First-principles data

SrRu2As2 (I4/mmm)
functional: GGA-PBEsol
min. optical phonon freq. at Γ (imag. as negative): 103.8 cm-1
direction-averaged CLTE at 300 K: 15.00 ×10⁻⁶ K⁻¹
mode-averaged Grüneisen parameter at T = 300 K: 1.387
molar heat capacity at constant pressure and 300 K: 120.20 J/(mol K)
entropy at 298.15 K: 168.45 J/(mol K)
expt.: heat capacity 120 J/(mol K) (polycrystal, 295 K, PPMS calorimetry)

zirconia (ZrO2) (P42/nmc, no. 137), 20 GPa
functional: GGA-PBEsol
min. optical phonon freq. at Γ (imag. as negative): 164.8 cm-1
direction-averaged CLTE at 300 K: 5.824 ×10⁻⁶ K⁻¹
α_⊥c(300 K): 5.650 ×10⁻⁶ K⁻¹
α_c at 300 K: 6.172 ×10⁻⁶ K⁻¹
mode-averaged Grüneisen parameter at T = 300 K: 1.722
molar heat capacity at constant pressure and 300 K: 54.09 J/(mol K)
expt.: ZrO2 (tetragonal (Y-TZP), P42/nmc) at ambient pressure: linear thermal expansion coefficient 10 10⁻⁶/K (ceramic, yttria-stabilised); ZrO2 (tetragonal, P42/nmc) at ambient pressure: linear thermal expansion coefficient 11.4 10⁻⁶/K (along c, yttria-stabilised), heat capacity 51.6 J/(mol K) (ceramic, 298 K)

ordered In0.5Ga0.5P0.75As0.25 (Cmm2, no. 35)
functional: PET-OMAD-S (machine-learned potential)
min. optical phonon freq. at Γ (imag. as negative): 57.81 cm-1
direction-averaged CLTE at 300 K: 4.467 ×10⁻⁶ K⁻¹
mode-averaged Grüneisen parameter at T = 300 K: 0.559
molar heat capacity at constant pressure and 300 K: 45.50 J/(mol K)
entropy at 298.15 K: 63.96 J/(mol K)

GaB2N2P (I-4m2)
functional: r²SCAN
min. optical phonon freq. at Γ (imag. as negative): 215.4 cm-1
direction-averaged CLTE at 300 K: 5.000 ×10⁻⁶ K⁻¹
α_⊥c(300 K): 6.658 ×10⁻⁶ K⁻¹
α_c at 300 K: 1.685 ×10⁻⁶ K⁻¹
mode-averaged Grüneisen parameter at T = 300 K: 1.251
molar heat capacity at constant pressure and 300 K: 90.48 J/(mol K)

pyrite-type SiO2 (Pa-3)
functional: GGA-PBEsol
min. optical phonon freq. at Γ (imag. as negative): 321.5 cm-1
direction-averaged CLTE at 300 K: 4.772 ×10⁻⁶ K⁻¹
mode-averaged Grüneisen parameter at T = 300 K: 1.453
molar heat capacity at constant pressure and 300 K: 43.68 J/(mol K)
entropy at 298.15 K: 25.566 J/(mol K)
expt.: SiO2 (amorphous): linear thermal expansion coefficient 0.5 10⁻⁶/K (298 K); SiO2 (low quartz (α), P3121): standard entropy 41.46 J/(mol K) (298 K); SiO2 (α-quartz, P3121): Grüneisen parameter 0.69 (single crystal, 298 K), heat capacity 44.7 J/(mol K) (293 K)

RuTi2 (I4/mmm, no. 139)
functional: GGA-PBEsol
min. optical phonon freq. at Γ (imag. as negative): 213.8 cm-1
direction-averaged CLTE at 300 K: 7.981 ×10⁻⁶ K⁻¹
mode-averaged Grüneisen parameter at T = 300 K: 1.612
molar heat capacity at constant pressure and 300 K: 71.25 J/(mol K)
entropy at 298.15 K: 81.84 J/(mol K)

GaAl2P2N (Imm2, no. 44)
functional: PET-OMAD-S (machine-learned potential)
min. optical phonon freq. at Γ (imag. as negative): 109.2 cm-1
direction-averaged CLTE at 300 K: 4.307 ×10⁻⁶ K⁻¹
mode-averaged Grüneisen parameter at T = 300 K: 0.674
molar heat capacity at constant pressure and 300 K: 121.20 J/(mol K)
entropy at 298.15 K: 125.46 J/(mol K)

Nb2MoSi6 (C222)
functional: PET-OMAD-S (machine-learned potential)
min. optical phonon freq. at Γ (imag. as negative): 159.0 cm-1
direction-averaged CLTE at 300 K: 8.419 ×10⁻⁶ K⁻¹
mode-averaged Grüneisen parameter at T = 300 K: 1.688
molar heat capacity at constant pressure and 300 K: 197.46 J/(mol K)
entropy at 298.15 K: 196.38 J/(mol K)

RhPtSi (F-43m)
functional: r²SCAN
min. optical phonon freq. at Γ (imag. as negative): 213.4 cm-1
direction-averaged CLTE at 300 K: 6.987 ×10⁻⁶ K⁻¹
mode-averaged Grüneisen parameter at T = 300 K: 1.929
molar heat capacity at constant pressure and 300 K: 68.61 J/(mol K)
entropy at 298.15 K: 84.78 J/(mol K)

Al2BiSbO8 (Cmmm, no. 65)
functional: GGA-PBEsol
min. optical phonon freq. at Γ (imag. as negative): 99.62 cm-1
direction-averaged CLTE at 300 K: 4.821 ×10⁻⁶ K⁻¹
mode-averaged Grüneisen parameter at T = 300 K: 1.022
molar heat capacity at constant pressure and 300 K: 216.5 J/(mol K)
entropy at 298.15 K: 187.2 J/(mol K)

ZrRu2Ge (Fm-3m, no. 225)
functional: r²SCAN
min. optical phonon freq. at Γ (imag. as negative): 175.0 cm-1
direction-averaged CLTE at 300 K: 7.334 ×10⁻⁶ K⁻¹
mode-averaged Grüneisen parameter at T = 300 K: 1.946
molar heat capacity at constant pressure and 300 K: 94.48 J/(mol K)
entropy at 298.15 K: 119.08 J/(mol K)

CaMgTe2 (R-3m, no. 166)
functional: r²SCAN
min. optical phonon freq. at Γ (imag. as negative): 80.28 cm-1
direction-averaged CLTE at 300 K: 17.14 ×10⁻⁶ K⁻¹
α_⊥c(300 K): 17.91 ×10⁻⁶ K⁻¹
α_c at 300 K: 15.60 ×10⁻⁶ K⁻¹
mode-averaged Grüneisen parameter at T = 300 K: 1.692
molar heat capacity at constant pressure and 300 K: 98.88 J/(mol K)